Computed values

With DFT (r2SCAN), we obtain for the amorphous SiO₂/HfO₂ interface modified by an oxide layer of 75 at.% Be and 25 at.% Dy on a cation basis (remark: a learned potential made the glass) an extra thickness of 1.44 Å and a (E − E_crystalline oxide) per cation of 0.320 eV.
Calculations on Ga₄Te₃Se in Pm, No. 6 with r2SCAN+D3(BJ) (remark: doubtful) yield a CBM effective mass of 0.28 m₀.
With DFT (r2SCAN), we obtain for EuInN in P4/nmm a site-projected magnetic moment of Eu of 6.45 μ_B and a site-projected magnetic moment of N of -0.16 μ_B.
With r2SCAN+rVV10, we obtain for CsRb₃Np₂S₆ in C2/m, No. 12 a b-axis hole effective mass of 1.6 m₀, an effective mass of holes at 29° to the ab-plane normal of 2.3 m₀ and an effective hole mass 6° away from the [101̄] direction of 3.9 m₀.
With DFT (r2SCAN), we obtain for Y2Al in Cmcm a DOS at the Fermi level of 0.80 per eV per atom.
Calculations on RbH3Te in Pnnm with DFT (r2SCAN) yield an effective mass of holes in the a direction of 0.59 m₀, a c-axis hole effective mass of 1.5 m₀ and a b-axis hole effective mass of 5.0 m₀.
Calculations on Mn₃RhAl₄ in P2/m, No. 10 with DFT (r2SCAN) yield a Drude plasma frequency of 2.64 eV, a root-mean-square Fermi velocity of 2.77 ×10⁵ m/s, a ρ_0λ product of 21.2 ×10⁻¹⁶ Ω m², a min. plasma freq. of 2.35 eV, a plasma frequency along the direction where it is highest of 2.86 eV and a product of resistivity and electron mean free path along the most favourable axis of 18.0 ×10⁻¹⁶ Ω m².
Calculations on Sr₅CaAg₄Zn₂ in C2/m, No. 12 (under an applied pressure of 4 GPa) with SevenNet-0 (machine-learned potential) yield an atomic volume of 27 Å³/atom.
Calculations on a sheet of ScTe₃ in Cmcm, No. 63 (1 ML) with TASK yield a density of states within about 0.2 eV of the Fermi energy of 0.176 states/eV per atom.
With DFT (r2SCAN), we obtain for the 193Ir Mössbauer spectrum of Sc₄IrPd₂Ag in R3̄m, No. 166 an isomer shift (IS) at the Ir site relative to Ir metal of 2.00 mm/s.
Calculations on FrSbBrF₃ in P1̄, No. 2 with DFT (r2SCAN) yield a mean Fr Bader volume of 42.1 Å3, a mean Sb Bader volume of 20.1 Å3, a mean Br Bader volume of 42.1 Å3 and a mean F Bader volume of 16.5 Å3.
With DFT (PBEsol), we obtain for Ti₃Se in R3̄c, No. 167 a lowest q = 0 optical phonon frequency ν_opt (minus sign if imaginary) of -55.59 cm⁻¹.
With DFT (r2SCAN), we obtain for K₂CaNb₂O₇ in I4/mmm, No. 139 an enthalpy of formation of -2.8 eV per atom.
With DFT (r2SCAN), we obtain for YAgSn₂S₄ in P2/m, No. 10 (remark: has imaginary modes; without LO-TO splitting) a highest Γ-point phonon frequency of 281 cm⁻¹.
With DFT (PBEsol), we obtain for W₃Al₄ in I4/mmm, No. 139 an atomic volume of 15 Å³/atom.
With hybrid DFT (HSE06), we obtain for HfTi₂GeO₈ in Pm, No. 6 a lattice parameter a of 6.008 Å, a lattice constant b of 3.793 Å and a c-axis length of 8.959 Å.
Calculations on CdInF₃ in C2/m, No. 12 with r2SCAN+rVV10 yield a principal EFG component V_zz at the Cd site of 2.18 ×10²¹ V/m², an asymmetry parameter of the electric field gradient at Cd of 0.41, a principal EFG component V_zz at the In site of -8.02 ×10²¹ V/m², an asymmetry parameter of the electric field gradient at In of 0.61, an In quadrupolar coupling constant C_Q (absolute value) of 150 MHz and a highest ν_NQR(In) of 24.2 MHz.
Measurements on LiBr (Fm-3m) find a band gap of 7.6 eV. With AM05, we obtain for rock-salt lithium bromide in Fm3̄m, No. 225 a calculated energy gap of 5.0 eV.
With r2SCAN with spin–orbit coupling, we obtain for KSnP in P6₃mc, No. 186 a spin splitting ΔE_VB of 7 meV, an α (VB spin splitting) of 0.10 eV Å and a spin splitting Δ_CB of 47 meV.
Calculations on Tl-2234 (Tl-2234) with hybrid DFT (HSE06) yield a calculated energy gap of 0.2 eV.
Calculations on TiMo6 in R-3m with DFT (r2SCAN) yield an ε_2^inter(3 eV) of 22 and an ε_2^inter(5 eV) of 18.
When MgGa2O4 (spinel, Fd-3m) is measured, the refractive index is 1.869 (single crystal, at 800 nm, ellipsometry). With r2SCAN shifted to the HSE06 gap, we obtain for magnesium gallate (MgGa₂O₄) in R3m, No. 160 an ordinary index n_o at 589 nm (E ⊥ c) of 1.85 and a refractive index along the c axis at 589 nm of 1.84.
With r2SCAN+rVV10, we obtain for CsMgAs in P4/nmm, No. 129 a m_e* (∥ ab) of 0.34 m₀ and a c-axis electron effective mass of 1.3 m₀.
With r2SCAN+rVV10 with HSE06 band edges, we obtain for Fm-3m NiSi2(110) on P63mc AlN(11-20) (remark: this method failed a lab check: a barrier's change between two metals on one substrate) an n-type SBH of 1.94 eV and a p-type SBH of 3.70 eV.